Q: What does HSE06 give for LaNbRh2Bi2 (Pmn2_1)?
A: The computed E_gap is 1.04 eV.

Task: estimate the r2SCAN result for HfRuRhZn (Pmmm).
Answer: real dielectric function ε_1(633 nm) 13 and imaginary part of the dielectric function at 633 nm 14

Task: estimate the HSE06+SOC result for electrons in cadmium borohydride (Cd(BH4)2) (P4_2nm).
Answer: maximum power factor per unit relaxation time (PF/τ) for Seebeck magnitudes ≥ 100 μV/K at 300 K 2.7 ×10¹⁰ W/(m K² s) and maximum power factor per unit relaxation time (PF/τ) for Seebeck magnitudes ≥ 100 μV/K at 600 K 11 ×10¹⁰ W/(m K² s)

Q: What does r2SCAN give for AlMo2N5 (P-3)?
A: The net spin moment is 0.00 Bohr magnetons per atom.

Task: estimate the r2SCAN result for Ca3CuIn3Si2 (P-62m).
Answer: mean Bader effective charge Q_B of Ca 1.35 e, mean Bader effective charge Q_B of Cu -0.73 e, mean Bader effective charge Q_B of In -0.18 e and mean Bader effective charge Q_B of Si -1.39 e

Task: estimate the r2SCAN+D3(BJ) result for Y substituting for Ba in BaSrSi (Pnma) (1 in 8).
Answer: computed HOMO-LUMO energy gap ΔE_HL 0.000 eV

Task: estimate the MACE-MPA-0 (machine-learned potential) result for Ta3WCo2 (Fmm2) ((001) in-plane biaxial strain of -1.5%) (remark: without LO-TO splitting).
Answer: ω_max(Γ) 247 cm⁻¹

Task: estimate the r2SCAN result for Na2CaP2O7 (P-1).
Answer: ΔH_f -2.69 eV atom⁻¹

Q: What does r2SCAN give for SrNiPdZn (R3m) (remark: metallic, and in good metals electrons carry most of the heat)?
A: The K/μ is 2.14, the longitudinal sound velocity v_L is 3.93 km/s, the S-wave velocity V_S is 2.11 km/s, the mean sound speed is 2.35 km/s, the Debye temperature T_D is 255 K and the minimum lattice thermal conductivity is 0.60 W m-1 K-1.

Task: estimate the r2SCAN result for La2RuC4 (Ibam).
Answer: shear modulus μ 46.2 GPa, E-modulus 124 GPa, Poisson's ratio σ 0.34, D_calc 6.40 g/cm³, bulk modulus under hydrostatic loading 127 GPa and A_U 1.2

Task: estimate the HSE06+SOC result for the InxGa1−xP (x = 0.5)/GaAs1−xPx (x = 0.3125) interface, pseudomorphic on GaAs(001).
Answer: band offset CBM(second layer) − CBM(first layer) -0.011 eV, band offset VBM(first layer) − VBM(second layer) -0.379 eV, computed bandgap of the first layer 1.940 eV and computed bandgap of the second layer 1.550 eV

Task: estimate the r2SCAN result for alpha-GaPO4 (P3121).
Answer: ΔH_f -2.31 eV atom⁻¹
In the lab, GaPO4 (P3121) shows a formation enthalpy of -1413 kJ/mol (trigonal).

Task: estimate the r2SCAN+rVV10 result for AgCuIn2Se4 (I-42m).
Answer: 1D u_rms(Ag) at 298 K 0.186 Å, 1D u_rms(Cu) at 298 K 0.154 Å, 1D u_rms(In) at 298 K 0.121 Å and 1D u_rms(Se) at 298 K 0.123 Å

Task: estimate the r2SCAN result for Sr2Pt2Zn (Immm).
Answer: Zn NQCC (absolute value) 26.8 MHz and highest pure quadrupole resonance frequency of zinc 7.46 MHz

Task: estimate the r2SCAN+U result for Na5Mn2GaF12 (P-1).
Answer: ΔH_f -2.97 eV atom⁻¹

Task: estimate the HSE06 result for Bi3SbS3 (P2_1/m) ((100) in-plane biaxial strain of +2%).
Answer: computed E_gap 0.94 eV

Q: What does r2SCAN+U shifted to the HSE06 gap give for CuFeAlO4 (C2221)?
A: The photon energy at which the direct absorption coefficient reaches 1 μm⁻¹ is 3.32 eV, the computed E_onset − E_g is 0.03 eV, the photon energy at which the direct absorption coefficient reaches 10 μm⁻¹ is 3.38 eV, the direct contribution to the absorption coefficient at 589 nm is 0.00 per μm and the ideal solar cell efficiency for a 0.5 μm thick absorber with direct absorption only is 1.8 %.

Q: What does r2SCAN give for the Ga_Al-Ge_Al associate in 2H-aluminum nitride?
A: The transition level (1-/1+) above E_v is 4.16 eV.

Task: estimate the PBEsol result for WNi6Zn (P4/mmm) ((001) in-plane biaxial strain of +2%).
Answer: minimum optical phonon frequency ω_min at the Γ point (imaginary modes negative) 137.2 cm⁻¹

Q: What does r2SCAN with HSE06 band edges give for the Ge_Ga defect in alpha-Ga4GeO8 (atomic position 4i: 0.46, 0, 0.28)?
A: The transition level (1-/1+) above E_v is 3.82 eV.

Q: What does r2SCAN+U give for SrCr(PO4)2 (P-1)?
A: The conduction-band effective mass is 30.00 mₑ.

Task: estimate the HSE06+SOC result for GaN/Al0.4375Ga0.5625N on GaN(0001) (remark: this method failed a lab check: barrier for holes).
Answer: band offset VBM(first layer) − VBM(second layer) 0.290 eV

Q: What does HSE06 give for GeTa2O6 (Pnma)?
A: The computed smallest direct gap is 3.45 eV.

Task: estimate the r2SCAN result for NdCoC2(001) surface (Cc) (terminated by a half-occupied layer of Nd, with Co beneath).
Answer: work function 2.72 eV

Task: estimate the HSE06 result for the Pb_Cu defect in CuCNS (P6_3mc) (1 out of 8).
Answer: computed largest spacing between adjacent energy levels near the Fermi level 1.373 eV, computed HOMO-LUMO energy gap ΔE_HL 1.223 eV, total spin moment m_s of the cell 1 Bohr magnetons and highest spin moment of any atom 0.304 Bohr magnetons
In the lab, undoped CuCNS (P63mc) shows a band gap of 3.6 eV.

Q: What does r2SCAN give for WCrAl (P3m1)?
A: The solar absorptance of an opaque sample is 42 %, the VLT (10 nm film) is 13 %, the width of the hyperbolic region is 0.00 eV and the average interband contribution to Im(ε) in the 800–2500 nm range is 29.

Q: What does r2SCAN give for HfNi2Pt (Cmcm)?
A: The perceptual lightness L* is 81, the redness (a*) is 0.00, the CIE b* is 1 and the C* is 1.

Task: estimate the r2SCAN+rVV10 with HSE06 band edges result for the Cr_W defect in W3Te2Se4 (P-6m2) (Wyckoff position 1a at (0, 0, 0), chemical potentials most favourable to the defect) (remark: further charges may be stable).
Answer: formation energy ΔE_f with the Fermi level at the center of the bandgap 0.97 eV

Task: estimate the r2SCAN+rVV10 shifted to the HSE06 gap result for Cd2PCl (I-42d).
Answer: computed E_onset − E_g 0.11 eV, photon energy at which the direct absorption coefficient reaches 10 μm⁻¹ 3.02 eV, direct contribution to the absorption coefficient at 589 nm 1.6 per μm and ideal solar cell efficiency for a 0.5 μm thick absorber with direct absorption only 19.8 %

Q: What does r2SCAN+SOC give for Sr2Bi3 (Pnna) (remark: The undoped crystal's own electrons and holes change the coefficient by 10 μV/K or more up to 10²¹ per cm³ at 300 K, up to 10²¹ at 600 K and up to 10²¹ at 900 K, and the second set's often at heavier doping and lower temperature too. Those values, of which some even have their sign reversed, hang on the overlap, and on giving electrons and holes the same relaxation time. r2SCAN can close a real gap. HSE06 gives these bands no gap)?
A: The S (undoped, τ ∝ 1/DOS, 300 K) is -6 uV/K, the S (undoped, τ ∝ 1/DOS, 600 K) is -11 uV/K and the S (undoped, τ ∝ 1/DOS, 900 K) is -19 uV/K.

Task: estimate the HSE06 result for SrAgSF (P4/nmm).
Answer: net spin moment 0.00 Bohr magnetons per atom

Task: estimate the r2SCAN result for CaAuGaAl2 (I4mm).
Answer: average interband contribution to Im(ε) in the 800–2500 nm range 15